DFT results

compound	space group	case	theory	remark	result	observed
P₂Se₃	#14	no spin	r2SCAN+rVV10	-	E_f -0.07 eV atom⁻¹	-
V₅Al₄	#139	-1% biaxial strain in the (110) plane	PBEsol	-	V/N 13.8 Å^3/atom	-
B20 CoSi	-	+2.4% uniaxial strain along [110]	GFN1-xTB (tight binding)	-	softest optical mode frequency at q = 0 (negative if unstable) 159.5 cm⁻¹	-
LaZnPO	#129	S(P), in the growth that favours it most	r2SCAN with HSE06 band edges	-	defect formation enthalpy with the Fermi energy at midgap 0.34 eV	-
Lu₂O₃	#206	-	AM05	-	V/N 13.9 Å^3/atom	volume 14.04 Å³/atom (diffraction)
Cu₂HgGeSe₂S₂	#5	-	r2SCAN	-	lattice vibrational free energy at 50 K 29 meV atom⁻¹; lattice vibrational free energy at 100 K 24 meV atom⁻¹; lattice vibrational free energy at 200 K 1 meV atom⁻¹; lattice vibrational free energy at 298 K -32 meV atom⁻¹; lattice vibrational free energy at 600 K -177 meV atom⁻¹; lattice vibrational free energy at 1000 K -429 meV atom⁻¹	-
RbH₂PO₃	#14	Vac(O), site 4e at 0.33 0.13 0.76, in equilibrium with the phases into which the crystal would decompose	r2SCAN with HSE06 band edges	further charges may be stable	defect formation enthalpy with the Fermi energy at midgap 0.32 eV	-
Nb₂Se₉	#2	(11̄0) surface, Se-terminated, with Se and Se beneath	r2SCAN+rVV10	-	tensile surface stress τ averaged over in-plane directions 0.1 N/m	-
C7H9NO	P21/c	-	r2SCAN+rVV10	-	electron effective mass at 17° from the normal to the bc plane 2.0 m₀; electron effective mass at 17° from the c axis 2.9 m₀; electron effective mass m_e* along the b direction 4.2 m₀	-
Fe3VO6	Ibca	-	r2SCAN+U	-	calculated density 5.00 g/cm^3; energy above the lowest-energy combination of other phases 34 meV atom⁻¹	-
IrSF	#160	at 600 K	r2SCAN+rVV10	-	intragrain lattice thermal conductivity along a for a grain size of 100 nm 12 W/m-K; lattice thermal conductivity along the b axis within a single 100 nm grain 12 W/m-K; c-axis lattice thermal conductivity of a single 100 nm grain 0.69 W/m-K	-
C24H38Br2NiO2P2	P-1	-	r2SCAN+rVV10	-	incompressibility 12 GPa	-
amorphous Si56C26H13N5 at 2.048 g/cm³	-	-	r2SCAN	a learned potential made the glass	static dielectric constant 11.430	-
Zn₂C	#194	on the lattice of Al2C	r2SCAN	-	density of states N(E) averaged over approximately E_F ± 0.2 eV 0.423 states/eV per atom	-
monoclinic La₂SiO₅	-	n-type carriers	r2SCAN+SOC	-	(PF/τ)_max (300 K) 10 ×10¹⁰ W/(m K² s); (PF/τ)_max (600 K) 14 ×10¹⁰ W/(m K² s); (PF/τ)_max (900 K) 14 ×10¹⁰ W/(m K² s)	-
Cr₂FeCo₉	#123	-	r2SCAN	-	ε′(633 nm) -8.5; imaginary part of the dielectric function at 633 nm 31	-
β-BaZrF₆	-	+3% biaxial strain in the (001) plane	HSE06	-	V/N 15.5 Å^3/atom	unstrained BaZrF6 (Cmme): volume 15.02 Å³/atom (293 K, diffraction)
Tl₄OsO₅	#79	-	HSE06	-	calculated minimum direct band gap 1.44 eV; calculated energy gap including spin-orbit interaction 1.33 eV; calculated smallest same-k valence-to-conduction gap with SOC 1.43 eV	-
CaPdAs₂	#63	-	r2SCAN	-	Ca-3d N(E_F) per eV per Ca atom 0.15; Pd-4d N(E_F) per eV per Pd atom 0.29; As-4s N(E_F) per eV per As atom 0.036; As-4p N(E_F) per eV per As atom 0.37	-
Li₂CdGe	#225	-	r2SCAN	-	V/N 16.2 Å^3/atom	-
Ag2In2GeO6	C2/m	-	r2SCAN	-	elastic stiffness C11 220 GPa; elastic stiffness C12 78.4 GPa; elastic stiffness C13 44.6 GPa; elastic stiffness C22 213 GPa; elastic stiffness C23 40.4 GPa; elastic stiffness C33 215 GPa	-
SrCu₄Si	#65	-	r2SCAN	-	energy width ΔE of the hyperbolic window 0.00 eV; mean imaginary dielectric constant ε₂ due to interband transitions at wavelengths of 800 to 2500 nm 29	-
Ir₂CuGa₂	#127	-	r2SCAN	-	DOS at the Fermi level (SOC included) 0.31 per eV per atom	-
(CS₂)(S₁₂)	#166	-	HSE06	-	calculated band gap 3.34 eV	-
Y₂RhGa	#11	-	r2SCAN	-	elastic stiffness C46 1.2 GPa	-
YZr₂Nb	#123	-	r2SCAN	metallic, and in good metals electrons carry most of the heat	Pugh's ratio B/G 2.77; longitudinal elastic wave velocity (v_l) 4.24 km s⁻¹; speed of sound (transverse waves) 2.10 km s⁻¹; mean sound velocity v_m 2.35 km s⁻¹; characteristic Debye temperature Θ 242 K; theoretical minimum κ_L 0.56 W/m-K	-
BeZnS₂	#115	-	PBEsol+D3(BJ)	-	calculated band gap 2.87 eV	-
LiPd₂H	#227	-	optB88-vdW	-	softest optical mode frequency at q = 0 (negative if unstable) -82.50 cm⁻¹	-
PbPt(SO4)2	C2/m	-	r2SCAN	-	hole mass along the b-axis 1.5 m₀; hole effective mass along c 6.2 m₀	-
PF₃	#40	at 2 GPa	M06-HF	-	calculated minimum direct band gap 13.86 eV	-
Ti2NbSb	P4/mmm	-	r2SCAN	-	saturation magnetization 0.037 T; spin polarization of the density of states at the Fermi level 21 %	-
Y₂Rh₃Pt	#166	-	r2SCAN	-	reflectivity at 450 nm 61 %; reflectivity at 550 nm 60 %; reflectivity at 633 nm 66 %; reflectivity at 650 nm 66 %	-